Computed values

| Crystal | Symmetry | Case | Theory | Remark | Result | lab value |
|---|---|---|---|---|---|---|
| TlCu2O2 | Imma | - | r²SCAN | - | RMS atomic displacement (Tl, a axis, 298 K) 0.180 angstrom; rms vibrational amplitude of Tl in the b direction at 298 K 0.120 angstrom; u_rms,∥c(Tl, 298 K) 0.122 angstrom; RMS atomic displacement (Cu, a axis, 298 K) 0.131 angstrom; rms vibrational amplitude of Cu in the b direction at 298 K 0.120 angstrom; u_rms,∥c(Cu, 298 K) 0.114 angstrom | - |
| Hf2CS | R3m | - | r²SCAN | - | orbital-resolved DOS at E_F for Hf 5d (eV⁻¹ per Hf atom) 0.14; orbital-resolved DOS at E_F for C 2p (eV⁻¹ per C atom) 0.021; orbital-resolved DOS at E_F for S 3p (eV⁻¹ per S atom) 0.013 | - |
| Sr2Bi2S5 | P-3m1 | - | HSE06+D3 | - | magnetization M 0.0 Bohr magnetons per atom | - |
| In2Nb6VCl18 | R-3 | - | r²SCAN+U | - | G 15.3 GPa; Young's modulus 39.5 GPa; negative ratio of transverse to axial strain 0.29; mass per unit volume 3.97 g cm⁻³; bulk modulus 31.4 GPa; universal elastic anisotropy (A_U) 1.4 | - |
| 4H-SnS2 | P63mc | +1.8% shear strain between [0001] and [1-100] | rVV10 | - | computed band gap 0.8 eV | unstrained SnS2 (4-layer polytype, P63mc): band gap 2.22 eV (optical absorption) |
| TaVB4 | P6/mmm | - | r²SCAN | - | plasma energy 5.37 eV; v_F,rms 5.06 ×10⁵ m/s; ρ·λ 9.55 ×10⁻¹⁶ Ω m²; minimum plasma frequency 5.23 eV; highest plasma frequency ω_p in any direction 5.43 eV; resistivity scaling figure of merit ρλ for the best axis 9.34 ×10⁻¹⁶ Ω m² | - |
| ZrF4 | P21/c | Li_i center | r²SCAN with HSE06 band edges | further charges may be stable | zero-phonon line (ZPL) for hole capture at q = 0 6.52 eV; reorganisation energy λ for hole capture by a centre of charge 0 1.35 eV; average phonon energy for hole capture in charge state 0 70 meV; lower limit of the Huang-Rhys parameter for hole capture at q = 0 19.2; classical nonradiative hole-trapping barrier (defect charge 0 before capture) 4.98 eV; emission peak energy for radiative hole capture in charge state 0 5.18 eV | - |
| Ti4GeN2 | Cmcm | - | r²SCAN | - | lowest principal value of ρ_e-ph at 300 K from the r2SCAN functional 27.24 μΩ cm | - |